* Ga0.933B0.067P in #186, substitutionally disordered alloy: DFT-HSE06 theoretical band gap with spin-orbit coupling 2.10 eV, theoretical least direct gap 2.17 eV, theoretical gap bowing 1.19 eV
* AsSc8Si3Te4 in #166: DFT-r2SCAN theoretical band gap with spin-orbit coupling 0.00 eV
* GeTe3 in Pmm2: DFT-HSE06 theoretical band gap with spin-orbit coupling 0.00 eV
* AuPt2Zn6 in #12: DFT-r2SCAN theoretical band gap with spin-orbit coupling 0.00 eV
* CdSnAsP in R3m: r²SCAN+rVV10 theoretical band gap with spin-orbit coupling 0.00 eV
* Au3GaInSb in #11: DFT-HSE06 theoretical band gap with spin-orbit coupling 0.00 eV
* ZnTeSe (Se content 75.6%) in #216, substitutionally disordered alloy: DFT-HSE06 theoretical band gap with spin-orbit coupling 2.06 eV, theoretical gap bowing 1.14 eV, bowing with spin-orbit coupling 1.21 eV
* Ba2IrZn in #160: r²SCAN+rVV10 theoretical band gap with spin-orbit coupling 0.00 eV
* SrCuSb in P-6m2: DFT-HSE06 theoretical band gap with spin-orbit coupling 0.00 eV
* AgAu7Ga2Sb2 in #139: DFT-r2SCAN theoretical band gap with spin-orbit coupling 0.00 eV
* pyrochlore Ir2O7Y2: DFT-r2SCAN theoretical band gap with spin-orbit coupling 0.00 eV [measured: band gap = 0.4 eV (optical conductivity at low temperature)]
* Al4BPt in #141: DFT-r2SCAN theoretical band gap with spin-orbit coupling 0.00 eV
* Mo2Te6Ti in #12: DFT-HSE06 theoretical band gap with spin-orbit coupling 0.00 eV
* Au2ReCl8 in P-1: r²SCAN+rVV10 theoretical band gap with spin-orbit coupling 0.00 eV
* SrGa2.5Al1.5O7 in #15, substitutionally disordered alloy: DFT-HSE06 theoretical band gap with spin-orbit coupling 4.75 eV, theoretical gap bowing 0.25 eV
* InGaN (In content 11.7%) in #186, substitutionally disordered alloy: DFT-HSE06 theoretical band gap with spin-orbit coupling 2.76 eV, theoretical gap bowing 1.45 eV
* C4HfTa3 in #221: DFT-r2SCAN theoretical band gap with spin-orbit coupling 0.00 eV
* HfTe3 in #63: DFT-HSE06 theoretical band gap with spin-orbit coupling 0.00 eV
* Na2TlSbSe4 in I-4m2: DFT-HSE06 theoretical band gap with spin-orbit coupling 0.00 eV
* GeInIr in #62: DFT-r2SCAN theoretical band gap with spin-orbit coupling 0.00 eV
* BaIrN in #131: DFT-HSE06 theoretical band gap with spin-orbit coupling 0.00 eV
* Pd4Sn3Y in #6: DFT-r2SCAN theoretical band gap with spin-orbit coupling 0.00 eV
* Ag2AlAu in #129: DFT-r2SCAN theoretical band gap with spin-orbit coupling 0.00 eV
* PdSb2Sr6 in #189: r²SCAN+rVV10 theoretical band gap with spin-orbit coupling 0.00 eV
* Zn0.125Mg0.875GeP2 in #122, substitutionally disordered alloy: DFT-HSE06 theoretical band gap with spin-orbit coupling 2.10 eV, theoretical gap bowing -0.01 eV
* Sr3Pt2P4 in C2/m: DFT-r2SCAN theoretical band gap with spin-orbit coupling 0.00 eV